DFT results

compound & symmetry & system & method & result & lab value \\
\hline
aluminum trichloride (AlCl₃) & R-3c & - & GGA-PBEsol & stiffness matrix element C33 109.3 GPa; stiffness matrix element C44 42.20 GPa; polycrystalline longitudinal sound velocity 5.622 km s⁻¹; speed of sound (shear waves, polycrystal) 3.523 km s⁻¹; Debye temperature derived from elastic moduli 425.9 K & - \\
silver subfluoride (Ag$_2$F) & No. 164 & - & GGA-PBEsol & stiffness matrix element C33 231.6 GPa; stiffness matrix element C44 14.88 GPa; polycrystalline Poisson's ratio ν (Hill average) 0.397; polycrystalline longitudinal sound velocity 3.888 km s⁻¹; speed of sound (shear waves, polycrystal) 1.606 km s⁻¹; Debye temperature derived from elastic moduli 222.8 K & - \\
TlRbO$_2$ & No. 166 & - & GGA-PBEsol & stiffness matrix element C33 133.4 GPa; stiffness matrix element C44 29.50 GPa; polycrystalline Poisson's ratio ν (Hill average) 0.337; polycrystalline longitudinal sound velocity 3.865 km s⁻¹; speed of sound (shear waves, polycrystal) 1.918 km s⁻¹; Debye temperature derived from elastic moduli 251.2 K & - \\
chalcopyrite GaAgTe$_2$ & - & - & GGA-PBEsol & stiffness matrix element C33 62.06 GPa; stiffness matrix element C44 24.35 GPa; polycrystalline Poisson's ratio ν (Hill average) 0.336; polycrystalline longitudinal sound velocity 3.489 km s⁻¹; speed of sound (shear waves, polycrystal) 1.734 km s⁻¹; Debye temperature derived from elastic moduli 186.8 K & longitudinal speed of sound 2.99 km/s, Debye temperature 212 K (chalcopyrite) \\
PbFCl-type SrFI & - & - & GGA-PBEsol & stiffness matrix element C33 12.92 GPa; stiffness matrix element C44 12.38 GPa; polycrystalline Poisson's ratio ν (Hill average) 0.202; polycrystalline longitudinal sound velocity 2.742 km s⁻¹; speed of sound (shear waves, polycrystal) 1.676 km s⁻¹; Debye temperature derived from elastic moduli 185.5 K & - \\
YAgSb2 & P4/nmm & - & GGA-PBEsol & stiffness matrix element C33 88.38 GPa; stiffness matrix element C44 38.97 GPa; polycrystalline Poisson's ratio ν (Hill average) 0.284; polycrystalline longitudinal sound velocity 4.030 km s⁻¹; speed of sound (shear waves, polycrystal) 2.214 km s⁻¹; Debye temperature derived from elastic moduli 256.6 K & - \\
Al$_2$WNb$_3$C$_2$ & No. 156 & - & r2SCAN meta-GGA & stiffness matrix element C33 318.1 GPa; stiffness matrix element C44 153.7 GPa; polycrystalline Poisson's ratio ν (Hill average) 0.236; polycrystalline longitudinal sound velocity 6.761 km s⁻¹; speed of sound (shear waves, polycrystal) 3.974 km s⁻¹; Debye temperature derived from elastic moduli 541.7 K & - \\
bromellite (BeO) & - & biaxially strained by -1% in the (0001) plane & GGA-PBEsol & stiffness matrix element C33 497.2 GPa; stiffness matrix element C44 135.7 GPa; ΔE vs. the undeformed cell 2.619 meV atom⁻¹; mean in-plane stress σ$_∥$ (positive = tensile) -5.539 GPa; polycrystalline Poisson's ratio ν (Hill average) 0.224; polycrystalline longitudinal sound velocity 12.01 km s⁻¹ & unstrained BeO (P63mc): Poisson's ratio 0.26 (ceramic, 99.5% BeO), longitudinal speed of sound 12.4 km/s; unstrained BeO (bromellite, P63mc): C33 494 GPa; unstrained BeO (wurtzite, P63mc): C44 147.7 GPa (single crystal, 298 K, adiabatic) \\
Al₅CuMoW & #123 & - & GGA-PBEsol & stiffness matrix element C33 318.3 GPa; stiffness matrix element C44 111.4 GPa; polycrystalline Poisson's ratio ν (Hill average) 0.222; polycrystalline longitudinal sound velocity 6.656 km s⁻¹; speed of sound (shear waves, polycrystal) 3.980 km s⁻¹; Debye temperature derived from elastic moduli 539.0 K & - \\
ScInN2 & P4/mmm & - & PW91 & stiffness matrix element C33 279.7 GPa; stiffness matrix element C44 127.8 GPa & - \\
Ga$_3$N$_2$As & No. 119 & - & GGA-PBEsol & stiffness matrix element C33 158.6 GPa; stiffness matrix element C44 76.00 GPa; polycrystalline Poisson's ratio ν (Hill average) 0.306; hardness (Vickers, empirical estimate) 8.523 GPa; polycrystalline longitudinal sound velocity 5.833 km s⁻¹; speed of sound (shear waves, polycrystal) 3.083 km s⁻¹ & - \\
HgBaO$_2$ & No. 166 & biaxially strained by -0.5% in the (0001) plane & GGA-PBEsol & stiffness matrix element C33 145.4 GPa; stiffness matrix element C44 5.05 GPa; ΔE vs. the undeformed cell 0.303 meV atom⁻¹; mean in-plane stress σ$_∥$ (positive = tensile) -0.331 GPa; polycrystalline Poisson's ratio ν (Hill average) 0.397; polycrystalline longitudinal sound velocity 3.232 km s⁻¹ & - \\
LaNaS$_2$ & No. 166 & - & GGA-PBEsol & stiffness matrix element C33 49.95 GPa; stiffness matrix element C44 21.00 GPa; polycrystalline Poisson's ratio ν (Hill average) 0.252; polycrystalline longitudinal sound velocity 4.439 km s⁻¹; speed of sound (shear waves, polycrystal) 2.556 km s⁻¹; Debye temperature derived from elastic moduli 289.9 K & - \\
AlB2-type LuB$_2$ & No. 191 & - & r2SCAN meta-GGA & stiffness matrix element C33 364.5 GPa; stiffness matrix element C44 185.7 GPa; Drude plasma energy ħω_p averaged over directions 5.844 eV; Drude plasma frequency for light polarized in the basal plane 5.927 eV; unscreened plasma frequency along c 5.674 eV; mean ρ$_0$ × λ over crystal directions 10.92 10⁻¹⁶ Ω m² & - \\
Al$_5$MoTaTi & No. 123 & - & GGA-PBEsol & stiffness matrix element C33 201.7 GPa; stiffness matrix element C44 92.39 GPa; polycrystalline Poisson's ratio ν (Hill average) 0.303 & - \\
Sc$_3$HfB$_8$ & No. 191 & - & GGA-PBEsol & stiffness matrix element C33 415.7 GPa; stiffness matrix element C44 216.4 GPa; highest zone-center phonon frequency of the computed cell 817.6 cm^-1; mixing enthalpy with respect to P6/mmm HfB$_2$ and P6/mmm ScB$_2$ -6.544 meV atom⁻¹; polycrystalline Poisson's ratio ν (Hill average) 0.121; polycrystalline longitudinal sound velocity 9.509 km s⁻¹ & - \\